formula	symmetry	case	theory	remark	result	experiment
orthorhombic Ca2LaRh	Cmcm, no. 63	(021) facet, top layer Ca, then Ca and Rh	r2SCAN	-	specific surface energy 0.59 J m-2	-
monoclinic Rb2InPuCl6	P21/c, no. 14	-	r²SCAN+U	-	mean atoms-in-molecules (AIM) charge on Rb 0.88 e; mean atoms-in-molecules (AIM) charge on In 0.82 e; mean atoms-in-molecules (AIM) charge on Pu 2.05 e; mean atoms-in-molecules (AIM) charge on Cl -0.77 e	-
cubic DyPd2Sn	Fm-3m, no. 225	-	r2SCAN	-	dimensionless electron–phonon coupling (EPC) strength λ 1.54; proportion of the total e-ph coupling strength λ carried by the three lowest-lying branches 82 %; critical temperature for superconductivity with the 4f electrons treated as nonmagnetic 5.7 K; Tc (anisotropic gap, no 4f moments) 5.8 K; McMillan Tc neglecting 4f magnetic moments 5.4 K; Tc (Allen-Dynes, no 4f moments) 6.1 K	-
rhombohedral Ni4Ga3	R-3, no. 148	-	r2SCAN	-	density of states at the Fermi energy 0.52 per eV per atom	-
monoclinic SrAlTaO5	C2/c, no. 15	calculated at 600 K	r2SCAN	-	Λ_median of heat-carrying phonons 5.4 nm; median group velocity vg of the heat carriers 2.9 km/s; median relaxation time of heat-carrying phonons 2.0 ps	-
hexagonal Ba6Sn2Ge	P-62m, no. 189	-	r2SCAN	-	reflection dip wavelength λ_dip 560 nm; reflectivity at the dip 43 %	-
monoclinic Ca2MnO3(PO4)	Cm, no. 8	-	HSE06	-	theoretical smallest direct gap 3.39 eV	-
tetragonal Cu5AuIn2	I4/mmm, no. 139	using the Pd5AuIn2 cell parameters	r2SCAN	-	average distance from each atom to its closest neighbor 2.824 Å; average Cu-site bond length (12 nearest neighbors) 2.849 Å	-
rhombohedral Gd2(CN2)3	R-3c, no. 167	-	r²SCAN shifted to the HSE06 gap	-	photon energy at which the direct absorption coefficient reaches 1 μm⁻¹ 5.30 eV; theoretical absorption threshold measured from the band-gap energy 0.06 eV; photon energy at which the direct absorption coefficient reaches 10 μm⁻¹ 5.35 eV; direct absorption coefficient at 589 nm 0.00 per μm; η_max of an ideal 0.5 μm thick solar cell (direct transitions only) 0.0 %	-
monoclinic La2O2(SeO4)	C2/c, no. 15	-	r2SCAN	-	root-mean-square displacement of oxygen atoms along a at 298 K 0.106 Å; RMS atomic displacement (O, b axis, 298 K) 0.104 Å; root-mean-square displacement of oxygen along the c axis at 298 K 0.096 Å	-
TiCoGe	P-62m	+3.6% biaxial strain in the (0001) plane	LDA	-	DOS spin polarization near EF -0.35 %; largest single-site spin moment (m_max) 0.499 μ_B; strain energy per atom 18.23 meV per atom; mean biaxial stress (tension positive) 6.102 GPa	-
SrO2	Cmcm	-1% uniaxial strain along [100]	GAM	-	lowest optical phonon frequency at Γ (imaginary shown as negative) 74.70 cm^-1; average high-frequency dielectric constant 2.779; zero-frequency electronic refractive index (directional average) 1.667	-
orthorhombic SrPdSb2	Cmcm, no. 63	(131) facet, top layer Pd, then Sb	r²SCAN+rVV10	-	specific surface energy 0.65 J m-2	-
monoclinic (H3O)2HfF6	C2/c, no. 15	-	r²SCAN+rVV10	-	m*_DOS (electrons) 34 m_0; conduction band effective density of states Nc at room temperature 4.9e+21 cm^-3; energy of the next conduction band above the lowest one 0.00 eV; effective mass of holes 18 m_0; hole DOS effective mass 26 m_0; effective density of states in the valence band at room temperature 3.2e+21 cm^-3	-
orthorhombic CuNiS2	Pmn21, no. 31	-	r2SCAN	-	net magnetization 0.00 μ_B/atom	-
hexagonal LaB4C4	P-6m2, no. 187	+1.2% equibiaxial strain in (0001)	HSE06	-	theoretical energy band gap 0.00 eV	-
cubic SrHfF6	Fm-3m, no. 225	-	HSE06+BSE	-	lowest direct exciton binding energy 3.414 eV; lowest bright exciton energy 6.568 eV; n at 589 nm including e–h interaction 1.442	-
orthorhombic CuInTiS4	Imma, no. 74	-	r2SCAN	-	reflection dip wavelength λ_dip 530 nm; reflectivity at the dip 23 %	-
MnFe2Al2	I4mm	(110) surface	r2SCAN	-	vacuum work function 4.67 eV	-
low cristobalite (SiO2)	-	-	r2SCAN	-	depth of the hole polaron level 1.87 eV; energy gain upon hole self-trapping 0.60 eV; O-centered hole polaron level depth 1.87 eV	-
hexagonal Sc5Ge3 (0001) contact to trigonal SrZn2P2 (0001)	-	-	r²SCAN+rVV10 with HSE06 band edges	this method failed a lab check: a barrier's change between two metals on one substrate	Schottky barrier height for electrons 0.64 eV; Schottky barrier height for holes 0.80 eV	-
tetragonal YHgIn2	P4/mmm, no. 123	-	r2SCAN	-	density of states at the Fermi energy 0.32 per eV per atom	-
TiAl	C2/m	-	PBEsol	-	theoretical energy band gap 0.00 eV	TiAl (P4/mmm): band gap = 0 eV (metallic, no gap)
tetragonal BaHCl	P4/nmm, no. 129	-	r²SCAN shifted to the HSE06 gap	-	zero-frequency electronic refractive index 1.83; electronic contribution to the dielectric constant 3.34; index of refraction at 589 nm 1.86; static electronic birefringence 0.004; birefringence Δn at 589 nm 0.002; Abbe number 33	-